Calculated properties

When Ge3N4 (Fd-3m) is measured, the refractive index is 2.4 (Brillouin scattering combined with laser ultrasonics). Within HSE, trigermanium tetranitride [P31c, #159] is found to have an electronic permittivity of 4.55, a refractive index of 2.13, a birefringence of 0.010, a reflectance below the gap of 0.131 and an electronic polarisability of 11.2 Å³ per formula unit.

Ag2MgP2S6 [C2/c] was studied in r²SCAN, where its electronic permittivity equals 5.54, its ionic permittivity equals 3.05, its refractive index equals 2.35, its birefringence equals 0.458, its reflectance below the gap equals 0.163 and its electronic polarisability equals 34.1 Å³ per formula unit.

β-dirubidium carbonate [Pnma, #62] was studied in r²SCAN, where its electronic permittivity equals 2.30, its ionic permittivity equals 4.13, its refractive index equals 1.52, its birefringence equals 0.100, its reflectance below the gap equals 0.042 and its electronic polarisability equals 8.01 Å³ per formula unit.

ZnNiF6 [R-3] was studied in r2SCAN+U, where its electronic permittivity equals 4.06, its ionic permittivity equals 2.93, its refractive index equals 2.01, its birefringence equals 0.079, its reflectance below the gap equals 0.113 and its electronic polarisability equals 10.7 Å³ per formula unit.

ZnInGaTeSe3 [P1] was studied in r2SCAN and r2SCAN+rVV10, where its electronic permittivity equals 7.26, its ionic permittivity equals 3.17, its refractive index equals 2.70, its birefringence equals 0.047, its reflectance below the gap equals 0.210 and its electronic polarisability equals 30.7 Å³ per formula unit.

lanthanum carbonate fluoride [P$\bar{6}$2m, #189] was studied in HSE, where its electronic permittivity equals 2.95, its refractive index equals 1.72, its birefringence equals 0.113, its reflectance below the gap equals 0.070 and its electronic polarisability equals 7.03 Å³ per formula unit.

Rb4OBr2 [I4/mmm] was studied in r2SCAN and r2SCAN+rVV10, where its electronic permittivity equals 2.60, its ionic permittivity equals 6.29, its refractive index equals 1.61, its birefringence equals 0.032, its reflectance below the gap equals 0.055 and its electronic polarisability equals 20.5 Å³ per formula unit.

nickel(II) niobate [P321, #150] was studied in HSE, where its electronic permittivity equals 5.40, its refractive index equals 2.32, its birefringence equals 0.155, its reflectance below the gap equals 0.159 and its electronic polarisability equals 14.1 Å³ per formula unit.